Computed values

We ran r2SCAN+rVV10 on AlTlTe₂ (No. 140) and found that its mean atomic volume is 31.0 A^3/atom.
When NpLi₂O₃ (No. 65) is calculated with r²SCAN, the mean atomic volume is 12.5 A^3/atom.
When Pb₄CoRu₃La₂ (No. 115) is calculated with r²SCAN, the mean atomic volume is 23.3 A^3/atom.
We ran r²SCAN on Ba3Mo2O9 (R-3m) and found that its mean atomic volume is 14.1 A^3/atom.
We ran r2SCAN+rVV10 on Sr2CeHgS5 (Cmc21) and found that its mean atomic volume is 24.6 A^3/atom.
When AlGaFe₂Mn₂Ti₂ (No. 115) is calculated with r²SCAN, the mean atomic volume is 13.7 A^3/atom.
When K₂Cu₂S₃O₁₂ (No. 19) is calculated with r²SCAN, the mean atomic volume is 14.2 A^3/atom. When K2Cu2S3O12 (P212121) is measured, the volume is 14.09 Å³/atom (293 K, diffraction).
When Al₃Pd₂RhY₂La (No. 38) (under uniaxial strain of +1.5% in the [001] direction) is calculated with PET-OMat-S (machine-learned potential), the mean atomic volume is 20.7 A^3/atom.